Computed values

| formula | space group | case | functional | remark | result | expt. |
|---|---|---|---|---|---|---|
| Al5Ba | P6/mmm | - | DFT (PBEsol) | without LO-TO splitting | top zone-centre optical mode 321 cm-1 | - |
| AlN4ScSnZn | Pm | - | PET-OMat-S (machine-learned potential) | - | formation enthalpy -0.7 eV/atom | - |
| MoNb | Pm-3m | - | AM05 | doubtful: it includes the strain energy of another functional's geometry | structural energy difference relative to the Imm2 form -27.63 meV atom⁻¹ | - |
| CsDyO2 | R-3m | lattice fixed to that of RbDyO2 | OFR2 | - | Fermi-surface average of v_F 0.567 10⁵ m/s; spin polarisation in the vicinity of the Fermi level -100 %; maximum local spin moment 4.761 Bohr magnetons | - |
| BaO | P63/mmc | - | r2SCAN meta-GGA | - | volume 21 Å3/atom | - |
| Ag2BaSe2 | Pnma | - | r²SCAN+rVV10 | - | phonon free energy F_ph(50 K) 17 meV atom⁻¹; phonon free energy F_ph(100 K) 8 meV atom⁻¹; phonon free energy F_ph(200 K) -23 meV atom⁻¹; phonon free energy F_ph(298 K) -66 meV atom⁻¹; phonon free energy F_ph(600 K) -243 meV atom⁻¹; phonon free energy F_ph(1000 K) -538 meV atom⁻¹ | - |
| BaNiO8P2 | C2/m | - | r²SCAN+U shifted to the HSE06 gap | - | refractive index at 589 nm in a direction 38° from the a axis 2.16; n (λ = 589 nm, E at 33° to c) 2.42; real part of the refractive index for E ∥ b at 589 nm 2.48 | - |
| CaO | Pm-3m | electrons | HSE06 + spin-orbit coupling | - | thermoelectric power (TEP) at 900 K with doping of 1e+18 per cubic centimetre -669 μV K⁻¹; thermoelectric power (TEP) at 900 K with doping of 1e+19 per cubic centimetre -471 μV K⁻¹; thermoelectric power (TEP) at 900 K with doping of 1e+20 per cubic centimetre -277 μV K⁻¹; thermoelectric power (TEP) at 900 K with doping of 1e+21 per cubic centimetre -110 μV K⁻¹ | - |
| Cr3O4 | I41/amd | - | r²SCAN+U | - | main component V_zz of the EFG tensor at O -1.33 ×10²¹ V/m²; η_Q(O) 0.06; magnitude of e²qQ/h at the O site 0.821 MHz; highest pure quadrupole resonance frequency of oxygen 0.246 MHz | - |
| CrPSe3S | C2/m | (001) surface, ending in 2 Se over Se, from the bulk band edges | HSE06 hybrid DFT | - | surface ionization potential 6.0 eV | - |
| Sc2SSe2 | R-3m | - | HSE06+D3 | - | lowest optical phonon frequency at Γ (imaginary shown as negative) 64.71 cm-1 | - |
| Ir2Rh | Immm | (001) surface, 16.2 Å film | HSE06 hybrid DFT | - | calculated E_g 0.0 eV | - |
| CuLiO | I4/mmm | interstitial hydrogen (H_i) | HSE06 hybrid DFT | - | trap level E_t − E_v (+1/0) 0.16 eV; trap depth E_c − E_t (+1/0) 2.13 eV; trap level E_t − E_v (0/-1) 1.44 eV; trap depth E_c − E_t (0/-1) 0.85 eV | - |
| SrYZn4 | P6/mmm | - | r2SCAN meta-GGA | - | lightness in the CIE L*a*b* color space 74; redness (a*) 8; yellowness (b*) 2; chroma C* 8 | - |
| BaEuNaO9Si3 | P2_12_12_1 | - | r2SCAN meta-GGA | - | second-order elastic constant C11 134 GPa; second-order elastic constant C12 58.6 GPa; second-order elastic constant C13 43.0 GPa; second-order elastic constant C22 109 GPa; second-order elastic constant C23 49.1 GPa; second-order elastic constant C33 153 GPa | - |
| BiBr3 | C2/m | - | r²SCAN+rVV10 | - | distance to the convex hull 0.0 meV atom⁻¹; cohesive energy 2.56 eV/atom; ρ_calc 5.28 g cm⁻³; heat of formation with spin-orbit effects included -0.720 eV/atom | BiBr3 (P21/c): cohesive energy 1.96 eV per atom (heats of formation), density 5720 kg/m³ (298 K), formation enthalpy -276.1 kJ/mol (298 K) |
| Mn3FeGe2 | Amm2 | (010) surface, slab: large | RPBE | - | ΔE_C (RPBE) 2.33 eV; ΔE_O (RPBE) -0.55 eV; DFT-RPBE ΔΔE_ads(C − O) 2.88 eV | - |
| Co5Ti3 | Cmmm | spin-restricted | r2SCAN meta-GGA | - | volume 12 Å3/atom | - |
| Be2MgP2 | P-3m1 | p-type conduction | HSE06 + spin-orbit coupling | - | thermoelectric power (TEP) at 900 K with doping of 1e+18 per cubic centimetre 649 μV K⁻¹; thermoelectric power (TEP) at 900 K with doping of 1e+19 per cubic centimetre 452 μV K⁻¹; thermoelectric power (TEP) at 900 K with doping of 1e+20 per cubic centimetre 260 μV K⁻¹; thermoelectric power (TEP) at 900 K with doping of 1e+21 per cubic centimetre 107 μV K⁻¹ | - |
| LaAuGe | P63mc | - | r2SCAN meta-GGA | - | rigidity modulus 42.9 GPa; E 110 GPa; Poisson coefficient 0.29; ρ_calc 9.45 g cm⁻³; bulk modulus of elasticity 82.0 GPa; universal anisotropy 0.36 | - |
| 3R-MoTe2 | R3m | - | r²SCAN+rVV10 | - | percentage change in lattice constant a for a volume change of 1% 0.13; axial strain ε_c (%) at a volume strain of 1% 0.75 | - |
| portlandite (calcium hydroxide) | - | - | r2SCAN meta-GGA | - | elastic constant C33 45.4 GPa; elastic constant C44 12.5 GPa; elastic constant C66 37.2 GPa | C33 33.6 GPa (single crystal, Brillouin scattering), C44 11.4 GPa (single crystal, Brillouin scattering), C66 35 GPa (portlandite, single crystal, Brillouin spectroscopy) |
| C12H24Br2CaN6O7 | C2 | - | r²SCAN+rVV10 | - | second-order elastic constant C11 36.2 GPa; second-order elastic constant C12 13.8 GPa; second-order elastic constant C13 14.0 GPa; second-order elastic constant C22 21.1 GPa; second-order elastic constant C23 15.6 GPa; second-order elastic constant C33 24.0 GPa | - |
| Mg2Sc2Zr | I4/mmm | - | TM | - | formation enthalpy -0.1 eV/atom | - |
| IrPdSc2 | P4/mmm | - | r2SCAN meta-GGA | - | DOS(E_F) 0.40 per eV per atom | - |
| CsMnNa2O4 | I-42m | - | r²SCAN+U | - | VB1–VB2 splitting in the spin channel of the VBM 0.30 eV | - |
| AsF10Nb | P-1 | - | r²SCAN+rVV10 | - | F 2p orbital occupancy per atom 5.5; F 2p-band center vs. VBM (occupied states) -1.77 eV | - |
| InLa3Ni | C2/m | - | r2SCAN meta-GGA | - | interband contribution to ε_2 at 3 eV 12; interband contribution to ε_2 at 5 eV 5.4 | - |
| F3SrTl | R3c | - | r2SCAN meta-GGA | - | formation enthalpy -3.2 eV/atom | - |
| IrRh3Zr4 | I4/mmm | - | r2SCAN meta-GGA | - | density of states at the Fermi level with spin-orbit coupling 0.83 per eV per atom; E_coh with spin-orbit coupling 6.39 eV/atom | - |
| ScNbO4 (scandium niobate) | Pnc2 | interstitial niobium (Nb_i) | HSE06 hybrid DFT | further charges may be stable | trap level E_t − E_v (+1/0) 4.00 eV; trap depth E_c − E_t (+1/0) 0.92 eV; trap level E_t − E_v (0/-1) 4.46 eV; trap depth E_c − E_t (0/-1) 0.46 eV | - |
| Al4BaO7 | Pmn2_1 | oxygen vacancy (V_O), 4b lattice site, (x, y, z) = (0.13, 0.73, 0.83), growth limit where this defect forms most easily | r²SCAN with HSE06 band edges | further charges may be stable | defect formation energy at mid-gap -0.98 eV | - |